| Compound | Symmetry | System | measured | Functional | Remark | Result |
|---|---|---|---|---|---|---|
| HfOS | No. 198 | - | - | r²SCAN | - | number of electrons in occupied 5d states per Hf atom 2.0; occupied Hf 5d band center relative to the valence band maximum -3.72 eV; number of electrons in occupied 2p states per O atom 4.9; occupied O 2p band center relative to the valence band maximum -3.92 eV; number of electrons in occupied 3p states per S atom 4.7; occupied S 3p band center relative to the valence band maximum -1.79 eV |
| HfAgIn₂ | No. 123 | - | - | r²SCAN | - | mean Bader atomic volume of hafnium 18.6 Å3; mean Bader atomic volume of silver 19.7 Å3; mean Bader atomic volume of indium 22.0 Å3 |
| Sc2S2Se | Immm | - | - | r²SCAN | - | directional harmonic mean hole mass ⟨1/m_h*⟩⁻¹ 0.353 m_e; Voigt–Reuss–Hill shear modulus 37.93 GPa; Young's modulus (Voigt–Reuss–Hill average) 94.21 GPa; Poisson's ratio (Voigt–Reuss–Hill average) 0.242; polycrystalline P-wave velocity 5.739 km s⁻¹ |
| Cu₂Ga₂TeSe₃ | No. 5 | temperature: 900, bands: hse06, carriers: holes, doping: 19 | - | phonons at Γ and the response to a field (r²SCAN) | - | ε_s (AMSET input) 12.6; ħω_po 28 meV |
| BaNi2Si | Pmmn | - | - | r²SCAN | - | heat of formation -0.5 eV/atom |
| ZrNb₂Pd₉ | No. 139 | - | - | r²SCAN | - | d_NN(Nb–Pd) 2.77 Å; shortest Pd–Pd distance 2.78 Å; d_NN(Zr–Pd) 2.78 Å |
| Zn₂InGaO₅ | No. 8 | - | Zn2InGaO5 (P63/mmc): electron mass 0.2 m_e (Seebeck coefficient against carrier density) | r²SCAN | - | electron effective mass 0.24 m_e |
| Fe₄CoIn₅ | No. 123 | - | - | SevenNet-l3i5 (machine-learned potential) | - | heat of formation 0.3 eV/atom |
| TlTiO(PO4) | Pnna | - | - | r²SCAN | - | electron effective mass 2.80 m_e |
| polar orthorhombic hafnia-type ZrO₂(110) with a Cu₃Au(111) overlayer | - | - | - | r²SCAN+rVV10 | this method failed a lab check: a work of adhesion's change between two substrates | ideal work of separation 1.25 J m⁻²; work of adhesion W_ad (at most 2γ_metal) 1.25 J m⁻²; wetting angle θ 103 ° |
| Nb-Hf-Ta-O glass (cation ratio Nb:Hf:Ta = 45:44:11) | - | - | - | r²SCAN+rVV10 | a learned potential made the glass | Cahill-Pohl minimum thermal conductivity at 300 K 0.86 W/mK; Cahill–Pohl κ_min(T → ∞) 0.94 W/mK; longitudinal sound speed c_L 4.54 km s⁻¹; shear sound velocity 2.41 km s⁻¹ |
| ordered Sn₀.₂₅Ge₀.₅Si₀.₂₅ | No. 122 | free holes | - | r²SCAN with spin–orbit coupling | The undoped crystal's own electrons and holes change the coefficient by 10 μV/K or more up to 10¹⁸ per cm³ at 600 K and up to 10¹⁹ at 900 K, and the second set's often at heavier doping and lower temperature too. Those values, of which some even have their sign reversed, hang on the gap, and on giving electrons and holes the same relaxation time. r2SCAN usually makes a gap too narrow. HSE06 gives these bands a gap of 0.92 eV | S at carrier concentration 1e+18 cm⁻³ and T = 600 K 476 μV/K; S at carrier concentration 1e+19 cm⁻³ and T = 600 K 320 μV/K; S at carrier concentration 1e+20 cm⁻³ and T = 600 K 156 μV/K; S at carrier concentration 1e+21 cm⁻³ and T = 600 K 61 μV/K |
| Ca5C2Se | Cm | - | - | r²SCAN | - | number of interstitial electrons per formula unit 0.48 |
| Cd₂Sn₂Sb₃As | No. 5 | 600 K | - | r²SCAN+rVV10 | - | lattice thermal conductivity κ_L 2.0 W/mK; lattice contribution to thermal conductivity in the isotopically pure limit 2.0 W/mK; lattice thermal conductivity including grain-boundary scattering (100 nm grains) 1.2 W/mK; phonon thermal diffusivity D_ph 1.5 mm²/s; isochoric heat capacity Cv 1.26 MJ/(m³ K); heat-capacity-weighted mean anharmonic linewidth relative to frequency (%) 4.8 |
| SrInSn₃ | No. 62 | - | - | r²SCAN | - | Fermi-level density of states g(E_F) in the presence of SOC 0.50 per eV per atom |
| LaRhN | No. 131 | - | - | r²SCAN | - | number of electrons in occupied 5d states per La atom 1.7; centroid of the occupied La 5d PDOS (E_F = 0) -2.93 eV; number of electrons in occupied 4f states per La atom 0.2; centroid of the occupied La 4f PDOS (E_F = 0) -2.26 eV; number of electrons in occupied 4d states per Rh atom 7.9; centroid of the occupied Rh 4d PDOS (E_F = 0) -2.71 eV |
| TiV₄W₂ | No. 1 | - | - | r²SCAN | - | heat of formation 0.0 eV/atom |
| Si-B-P-O glass (cation ratio Si:B:P = 52:29:19) | - | - | - | r²SCAN+rVV10 | a learned potential made the glass | average Born effective charge of B 2.32 e; average Born effective charge of O -1.57 e; average Born effective charge of P 3.43 e; average Born effective charge of Si 3.27 e |
| Ca₂N | No. 164 | - | - | r²SCAN+rVV10 | - | T_lum (film thickness 10 nm) 70 %; hyperbolic bandwidth 1.05 eV; interband ε_2 averaged over 800–2500 nm 0.00 |
| Pt₃Ge | No. 140 | - | - | r²SCAN with spin–orbit coupling | The undoped crystal's own electrons and holes change the coefficient by 10 μV/K or more up to 10²¹ per cm³ at 300 K, up to 10²¹ at 600 K and up to 10²¹ at 900 K, and the second set's often at heavier doping and lower temperature too. Those values hang on the overlap, and on giving electrons and holes the same relaxation time. HSE06 gives these bands no gap | undoped Seebeck coefficient at 300 K in the density-of-states scattering model -40 μV/K; undoped Seebeck coefficient at 600 K in the density-of-states scattering model -44 μV/K; undoped Seebeck coefficient at 900 K in the density-of-states scattering model -40 μV/K |
| NaPu(HF2)2F2 | P21/c | - | - | r²SCAN+U | - | cell volume per atom 13 Å3/atom |
| NiTiS₂ | No. 62 | - | - | r²SCAN | - | density of states at the Fermi level 0.037 per eV per atom |
| WC-type VN | No. 187 | - | - | r²SCAN with HSE06's edges | - | electron Schottky barrier at the interface with GaN(101̄0) from r2SCAN using HSE06 band edges 1.07 eV; hole injection barrier E_F − E_VBM at the junction with GaN(101̄0) (r2SCAN, HSE06-corrected band edges) 2.13 eV |
| (0 0 1)-oriented C₁₀H₈CoN₂S₂ surface | No. 15 | terminated by H (out of CHS), with H, C, CS (out of CHS) and C beneath | - | r²SCAN+rVV10 | - | sphere-integrated magnetic moment of the topmost cobalt atoms 2.27 μB |
| elpasolite Cs₂NaErCl₆ | - | chlorine-site oxygen, growth conditions most conducive to defect formation | - | r²SCAN+rVV10 with HSE06 band edges | - | formation energy (charge +2, Fermi level at VBM) 0.77 eV; formation energy (charge +1, Fermi level at VBM) 0.57 eV; formation energy (charge 0, Fermi level at VBM) 2.28 eV; formation energy (charge -1, Fermi level at VBM) 4.66 eV |
| PtC | No. 166 | - | - | r²SCAN-L | - | density of electronic states g(E) within roughly 0.2 eV on either side of the Fermi level 0.412 states/eV per atom; average Fermi velocity 6.978 10⁵ m/s |
| CaTi₂O₄ | No. 63 | 300 K | - | r²SCAN+U | - | median mean free path (MFP) of heat-conducting phonons 35 nm; median phonon group velocity (heat-carrying modes) 4.2 km s⁻¹; median lifetime of heat-carrying phonons 6.8 ps |
| C15 TbMn₂ | No. 227 | - | - | r²SCAN | - | principal EFG component V_zz at the Mn site -2.05 ×10²¹ V/m²; EFG asymmetry (Mn) 0.92; size of the Mn NMR quadrupolar coupling C_Q 16.4 MHz; Mn NQR frequency ν_NQR (highest line) 4.39 MHz |
| Na₂Bi₂US₆ | No. 12 | - | - | r²SCAN+rVV10 | - | electron effective mass 15.00 m_e |
| TaRhGe | P-6m2 | - | - | r²SCAN | - | principal EFG component V_zz at the Ge site 9.32 ×10²¹ V/m²; EFG asymmetry (Ge) 0.00; size of the Ge NMR quadrupolar coupling C_Q 44.2 MHz; Ge NQR frequency ν_NQR (highest line) 7.36 MHz |
| Cd3Te2Se | Cc | at 300 K | - | r²SCAN+rVV10 | - | lattice thermal conductivity along the a axis 3.6 W/mK; phonon thermal conductivity along b 3.1 W/mK; κ_lat (c axis) 3.6 W/mK |
| CdIn₄As₄S | No. 160 | arsenic-site oxygen, Wyckoff 3a (0, 0, 0.95), at the chemical potential limit that most favors the defect | - | r²SCAN+rVV10 with HSE06 band edges | - | formation energy for E_F in the middle of the band gap 1.19 eV |